Calculated properties

With r2SCAN, we obtain for the Y-Au-Ga compound YAu3Ga3 [P21/m, monoclinic] a plasma frequency of 4.39 eV, a rms Fermi velocity of 6.05 ×10⁵ m/s, a resistivity times mean free path of 16.9 ×10⁻¹⁶ Ω m², a lowest plasma frequency of 3.21 eV, a highest plasma frequency of 5.99 eV and a resistivity times mean free path along best axis of 9.27 ×10⁻¹⁶ Ω m².
With r2SCAN, we obtain for the lanthanum aluminum silicide LaAlSi2 [P-3m1, trigonal] a percent change of axes for 1 percent of volume (a) of 0.32 and a percent change of axes for 1 percent of volume (c) of 0.36.
With r2SCAN+U shifted to the HSE06 gap, we obtain for Ba3TiMo2O9 [C2] a refractive index at long wavelengths of 2.61, an electronic permittivity of 6.83, a birefringence at long wavelengths of 0.340, a birefringence at 589 nm of 1.213 and an onset of direct absorption at 1 per μm of 1.70 eV.
As measured, AlGaO3 (alloy, R-3c) has a band gap of 6.45 eV (film, XPS energy-loss onset). With SOGGA, we obtain for the aluminum gallium oxide AlGaO3 [C2/c, monoclinic] (+1.6% (001) biaxial strain) a calculated band gap of 2.77 eV.
Calculations on the strontium iron nitride Sr3FeN3 [P63/m, hexagonal] (temperature: 600 K) with r2SCAN (remark: metallic, and in good metals electrons carry most of the heat; the lattice part leaves out scattering by electrons, so may be too high) yield a lattice thermal conductivity of 2.3 W/(m K), an isotopically pure lattice thermal conductivity of 2.3 W/(m K), a lattice thermal conductivity in 100 nm grains of 1.6 W/(m K), a lattice thermal diffusivity of 1.1 mm²/s, an isochoric heat capacity of 2.08 MJ/(m³ K) and a heat capacity weighted anharmonic linewidth percent of frequency of 5.5.
Calculations on the manganese aluminum gallium boride Mn6Al2GaB6 [C2/m, monoclinic] with PBEsol yield a density of states within about 0.4 eV of the Fermi level of 0.614 states/eV per atom, a spin polarisation near the Fermi level of 15.07 %, a largest spin moment on one atom of 0.380 μB and an energy of mixing from Mn2AlB2 and Mn2GaB2 in the Cmmm structure of -0.448 meV/atom.
Calculations on the tin monoarsenide(100) surface [I4mm, tetragonal] (7.9 Å thick film) with PET-OMat-S (machine-learned potential) yield a surface energy of 0.45 J/m2.
With r2SCAN+rVV10, we obtain for P-3m1 ZrS2(0001) on P-3m1 CaMg2As2(0001) a work of separation of 0.521 J/m², a shortest distance across of 2.69 Å and an interface dipole of 1.33 eV.
With r2SCAN, we obtain for Sr2Cu2Sn [C2/c] a states at Fermi level with spin-orbit coupling of 0.18 per eV per atom.
With r2SCAN, we obtain for the scandium tin boride Sc3SnB [Pm-3m, cubic] a resistivity rise at 300 K of 0.42 % per K, a resistivity at 77 K of 6.2 μΩ cm, a resistivity of 8nm wire along best of three axes at 300 K of 130 μΩ cm, a current weighted mean free path at 300 K of 11 nm, a Drude lifetime at 300 K of 37 fs and an electronic thermal conductivity by Wiedemann Franz at 300 K of 13 W/(m K).
Calculations on the strontium iron phosphide SrFe2P2 [I4/mmm, tetragonal] with r2SCAN yield a magnetic moment of 0.00 μB/atom.
With r2SCAN+SOC, we obtain for the cesium barium gallium chloride CsBaGaCl6 [P312, trigonal] a formation energy of -2.02 eV/atom.